formula & symmetry & system & experimental value & theory & result \\
\hline
ordered Sn0.5Si0.5O2 & Cmmm, #65 & under biaxial strain of +2% in the (001) plane, other dimensions fixed & - & DFT-PBEsol & lowest optical phonon at the zone centre (negative if imaginary) 155.0 cm⁻¹; mean electronic relative permittivity 4.243; long-wavelength refractive index (mean over directions) 2.060 \\
SrSi & Cmcm, #63 & - & volume = 27.64 Å³/atom (diffraction) & DFT-PBEsol & volume 26.7 Å³/atom \\
TiNbCN & I4_1md, #109 & - & - & DFT-PBEsol & formation energy -1.22 eV/atom \\
tetradymite-type Sb2Te2Se & - & - & band gap = 0.34 eV (296 K, optical transmission) & DFT-HSE06 & computed least direct gap 0.35 eV \\
RbTlCl2 & Fm-3m, #225 & - & - & r2SCAN+rVV10 & magnetic moment 0.00 μB/atom \\
ScMo2Fe6Ga4 & Immm, #71 & - & - & DFT-r2SCAN & largest atomic moment 2.69 μB; magnetisation 0.00 T; size of the spin polarisation at Fermi level 0.0 %; lead of parallel spins over the best other order -56.5 meV per magnetic atom \\
SrFe2O4 & P2_1/m, #11 & - & - & r2SCAN+U & density 4.76 g/cm³; energy above competing phases 46 meV/atom \\
CsRh2As2 & I4/mmm, #139 & - & - & r2SCAN, from the Fermi surface & mean plasma frequency 3.29 eV \\